{"formula": "In3GaAsPSb2", "sg": "Cm", "case": "-1% biaxial strain in the (001) plane", "xc": "DFT-r2SCAN", "average volume per atom [A^3/atom]": 29.1}
{"formula": "Ti2Au", "sg": "I4/mmm", "xc": "DFT-r2SCAN", "average volume per atom [A^3/atom]": 17.0}
{"formula": "Hg3Ag", "sg": "Pmm2", "xc": "WC", "remark": "doubtful: it relaxed to a cell whose proportions differ from the given one's by over 8%", "average volume per atom [A^3/atom]": 19.0}
{"formula": "RbNaTiO3", "sg": "C2/c", "xc": "DFT-r2SCAN", "average volume per atom [A^3/atom]": 14.9}
{"formula": "Pb3Cu2I8", "sg": "C2/m", "xc": "r2SCAN+rVV10", "average volume per atom [A^3/atom]": 38.2}
{"formula": "ScRuCuAl", "sg": "Pmmm", "xc": "DFT-r2SCAN", "average volume per atom [A^3/atom]": 14.7}
{"formula": "sodium metasilicate (Na2SiO3)", "sg": "Cmc21", "xc": "DFT-r2SCAN", "average volume per atom [A^3/atom]": 12.7, "experiment": "volume 12.58 Å³/atom (diffraction)"}
{"formula": "La3Te4", "sg": "I-43d", "case": "+1% uniaxial strain along [110]", "xc": "DFT-r2SCAN", "average volume per atom [A^3/atom]": 32.9, "experiment": "unstrained La3Te4 (I-43d): volume 31.88 Å³/atom (diffraction)"}
{"formula": "C10H14MnN4O8", "sg": "P-1", "xc": "r2SCAN+rVV10", "average volume per atom [A^3/atom]": 9.1, "experiment": "volume 9.62 Å³/atom (100 K, diffraction)"}
{"formula": "Sn(AsO4)(OH)", "sg": "P-1", "xc": "DFT-r2SCAN", "average volume per atom [A^3/atom]": 12.5}
{"formula": "ScTi2Co2", "sg": "P4/mbm", "xc": "DFT-r2SCAN", "average volume per atom [A^3/atom]": 15.1}
{"formula": "Nb3Ge5As", "sg": "C2", "xc": "DFT-HSE06", "average volume per atom [A^3/atom]": 16.0}
{"formula": "CsCuNpSe3", "sg": "Cmcm", "xc": "r2SCAN+rVV10", "average volume per atom [A^3/atom]": 28.8}
{"formula": "C14H11IN2S", "sg": "P-1", "xc": "r2SCAN+rVV10", "average volume per atom [A^3/atom]": 11.0}
{"formula": "lanthanum fluoride selenide (LaSeF)", "sg": "P63/mmc", "xc": "DFT-r2SCAN", "average volume per atom [A^3/atom]": 21.2}
{"formula": "K2GeH2", "sg": "P21/m", "xc": "DFT-r2SCAN", "average volume per atom [A^3/atom]": 23.7}
{"formula": "HfW2SiC4", "sg": "P3m1", "xc": "DFT-r2SCAN", "average volume per atom [A^3/atom]": 13.0}
{"formula": "Cu5SbSiS7", "sg": "P1", "xc": "DFT-r2SCAN", "average volume per atom [A^3/atom]": 18.6}
{"formula": "TiCo4Al3", "sg": "I4/mmm", "case": "at 12 GPa", "xc": "DFT-PBEsol", "average volume per atom [A^3/atom]": 11.0}
{"formula": "C10H12ClNO3S", "sg": "P-1", "xc": "r2SCAN+rVV10", "average volume per atom [A^3/atom]": 10.0}
{"formula": "NiSi2P3", "sg": "Imm2", "xc": "WC", "average volume per atom [A^3/atom]": 17.3}
{"formula": "CsHS2O7", "sg": "P-1", "xc": "DFT-r2SCAN", "average volume per atom [A^3/atom]": 16.1}
{"formula": "CsLaS2", "sg": "R-3m", "case": "+1.6% biaxial strain in the (11-20) plane", "xc": "DFT-PBEsol", "average volume per atom [A^3/atom]": 32.2}
{"formula": "PdAl2", "sg": "Fm-3m", "xc": "DFT-PBEsol", "average volume per atom [A^3/atom]": 17.0}